DFT (r2SCAN) run on Bi2GaO5 [C2/c, #15] finished: calculated band gap in the presence of spin-orbit coupling = 0.00 eV
DFT (r2SCAN) run on B2 RhIn finished: cell volume per atom = 16.5 Å3/atom; vs experimental value: volume = 16.32 Å³/atom (diffraction)
r2SCAN+U run on Mn2Ti3Nb(PO4)6 [R3, #146] finished: 11 component of the elastic stiffness tensor in Voigt notation = 225 GPa, 12 component of the elastic stiffness tensor in Voigt notation = 107 GPa, 13 component of the elastic stiffness tensor in Voigt notation = 89.9 GPa, 33 component of the elastic stiffness tensor in Voigt notation = 176 GPa, 44 component of the elastic stiffness tensor in Voigt notation = 44.6 GPa, 14 component of the elastic stiffness tensor in Voigt notation = -3.3 GPa
DFT (r2SCAN) run on ScMnCu4 [F-43m, #216] finished: plasma frequency = 5.03 eV, root mean square (RMS) electron velocity on the Fermi surface = 5.03 ×10⁵ m/s, figure of merit ρ0λ = 10.2 ×10⁻¹⁶ Ω m², degree of transport spin polarisation = -23 %
HSE06, without spin-orbit coupling run on Sc4C3 [I-43d, #220] finished: calculated energy gap of the photodiode's absorbing layer = 0.97 eV
MACE-MPA-0 (machine-learned potential) run on Mn14CrCo [P4/mmm, #123] finished: Voigt–Reuss–Hill shear modulus = 51.10 GPa, Young's modulus (Voigt–Reuss–Hill average) = 133.6 GPa, elastic tensor component C11 = 233.6 GPa, elastic tensor component C12 = 16.93 GPa, elastic tensor component C13 = 93.76 GPa, elastic tensor component C33 = 162.6 GPa
DFT (PBEsol) run on Co2Sn3 [P-4c2, #116], +2% isotropic strain within the (001) plane finished: cell volume per atom = 17.9 Å3/atom
DFT (PBEsol) run on CoNi2 [I4/mmm] (remark: without LO-TO splitting) finished: maximum zone-center phonon frequency (no LO-TO splitting) = 290 cm⁻¹
r2SCAN+rVV10 run on Na2SiSe4 [C2/m, #12] finished: Vzz at the Si nucleus = -3.01 ×10²¹ V/m², Si-site field-gradient asymmetry parameter = 0.26
r2SCAN+rVV10 shifted to the HSE06 gap run on K3Ag3Ta2S8 [C2/c] finished: energy at which direct absorption first reaches 1 per micrometre = 3.39 eV, calculated absorption onset relative to the band gap = 0.18 eV, energy at which direct absorption first reaches 10 per micrometre = 3.64 eV, linear absorption coefficient (direct transitions, 589 nm) = 0.00 per μm, η_max of an ideal 0.5 μm thick solar cell (direct transitions only) = 1.9 %
DFT (r2SCAN) run on strontium zinc oxysulfide [P6_3mc, #186] finished: mean energy of the longitudinal polar phonons = 45 meV
r2SCAN with HSE06 band edges run on Mg3V2O8 [R-3m], O vacancy, site 18h at 0.15 0.85 0.58, in the growth that favours it most (remark: further charges may be stable) finished: formation energy E_f of the defect with charge 0 for a Fermi level at the top of the valence band = 2.86 eV
r2SCAN+U run on Na2NiV2O4F6·2H2O [P2_1/c, #14] finished: mean force-constant self-term for Na = 57 N/m, mean force-constant self-term for Ni = 199 N/m, mean force-constant self-term for V = 708 N/m, mean force-constant self-term for O = 388 N/m, mean force-constant self-term for H = 277 N/m, mean force-constant self-term for F = 126 N/m
r2SCAN-L run on ordered ZrSb0.5P0.5 [P6_3/mmc, #194], scandium substitutional on zirconium, 1/16 substitution finished: density of states within about 0.4 eV of the Fermi energy = 0.381 states/eV per atom
r2SCAN+rVV10 with HSE06 band edges run on KAs(010) (P2_12_12_1) deposited on NaLuS2(0001) (R-3m), coincidence cell 2 finished: valence band offset Ev(film) − Ev(substrate) = 2.28 eV, conduction band offset Ec(film) − Ec(substrate) = 0.378 eV
r2SCAN+rVV10 run on IrSbSe4 [C2/m], at 600 K finished: lattice contribution to the thermal conductivity = 8.0 W/m-K, κL (isotopically pure) = 8.1 W/m-K, κL at 100 nm grain size = 5.5 W/m-K, lattice component of thermal diffusivity = 4.7 mm²/s, isochoric heat capacity per unit volume = 1.71 MJ/(m³ K), anharmonic phonon line width in % of frequency (heat-capacity-weighted average) = 1.2
DFT (r2SCAN) run on Ba6Pd2AgAu [R3, #146] (remark: metallic, and in good metals electrons carry most of the heat) finished: ratio of bulk to shear moduli (K/G) = 2.41, longitudinal sound velocity vL = 2.48 km/s, speed of sound (transverse waves) = 1.28 km/s, mean sound velocity vm = 1.43 km/s, Debye temperature TD = 122 K, minimum phonon thermal conductivity = 0.23 W/m-K
DFT (r2SCAN) run on La2Au3Si [Fmmm, #69] finished: width of the hyperbolic region = 0.00 eV, average interband contribution to Im(ε) in the 800–2500 nm range = 37
hybrid DFT (HSE06) run on In2AlF6 [C2/m, #12], oxygen substitutional on fluorine (2-fold site), x_O = 8.33% (remark: doubtful: the average over energy may be far from the value at the Fermi level itself, and can even change the other way) finished: density of states within about 0.4 eV of the Fermi energy = 0.143 states/eV per atom
DFT (r2SCAN) run on Mg4Pd3As [R-3m] finished: plasma frequency = 5.46 eV, root mean square (RMS) electron velocity on the Fermi surface = 7.63 ×10⁵ m/s, figure of merit ρ0λ = 13.2 ×10⁻¹⁶ Ω m², smallest intraband plasma frequency = 5.41 eV, maximum Drude plasma frequency = 5.49 eV, ρλ product along the best axis = 12.7 ×10⁻¹⁶ Ω m²
DFT (r2SCAN) run on LaIrPtAl2 [P4/nmm, #129] finished: real part ε1 of the complex permittivity for 633 nm light = -2.2, Im(ε) at 633 nm = 20
HISS run on ScTi3 [Pmmn], (001) surface, 15.7 Å film finished: calculated band gap = 0.00 eV
PBEsol+DMFT run on VW2C2N [Amm2] finished: long-time d-shell moment in the paramagnet (maximum over sites) = 0.046 Bohr magnetons, maximum instantaneous local moment of a d shell = 1.716 Bohr magnetons, quasiparticle mass enhancement 1/Z = 1.102
r2SCAN+U run on Co2TeO6 [P4_2/mnm, #136] finished: rms atomic displacement of cobalt per Cartesian direction at 0 K = 0.031 angstrom, rms atomic displacement of tellurium per Cartesian direction at 0 K = 0.026 angstrom, rms atomic displacement of oxygen per Cartesian direction at 0 K = 0.051 angstrom
r2SCAN+rVV10 run on LiMgSeI [R3m, #160] finished: calculated smallest valence-to-conduction band separation at the same k-point = 3.65 eV, calculated band gap in the presence of spin-orbit coupling = 3.46 eV
DFT (r2SCAN) run on LaCuZn4 [P-6m2, #187] (remark: metallic, and in good metals electrons carry most of the heat) finished: ratio of bulk to shear moduli (K/G) = 2.05, longitudinal sound velocity vL = 4.40 km/s, speed of sound (transverse waves) = 2.39 km/s, mean sound velocity vm = 2.67 km/s, Debye temperature TD = 307 K, minimum phonon thermal conductivity = 0.76 W/m-K
r2SCAN+U+rVV10 run on K3MoCl6 [P21/c] finished: electron mass parallel to the b-axis = 4.1 m_0, electron mass 16° off the [10−1] direction = 16 m_0, electron mass 12° off the [101] direction = 28 m_0
DFT (LDA) run on Ti2MoCu [Fm-3m, #225] finished: density of states within about 0.2 eV of the Fermi energy = 0.774 states/eV per atom, mean carrier speed at the Fermi energy = 3.753 10⁵ m/s
r2SCAN+rVV10 and HSE06 run on MFM-300(V) (C16H8O10V2) finished: εs = 2.8
r2SCAN+rVV10 with HSE06 band edges run on CsO(011) (Immm) deposited on MgSiAs2(100) (I-42d) finished: valence band offset Ev(film) − Ev(substrate) = 0.14 eV, conduction band offset Ec(film) − Ec(substrate) = 1.61 eV
r2SCAN+rVV10 shifted to the HSE06 gap run on Sr5Ga2P6 [Pbam, #55] finished: RI at 589 nm (along a) = 3.54, index of refraction along b at a wavelength of 589 nm = 3.57, index of refraction for c-polarized light (589 nm) = 3.54
r2SCAN+rVV10 run on WC(11-20) (P-6m2) with a TaO2(100) (P4_2/mnm) overlayer finished: ideal work of separation (W_sep) = 5.22 J/m2, shortest interatomic distance across the interface = 2.12 angstrom, ΔΦ (film relative to the substrate) = -0.331 eV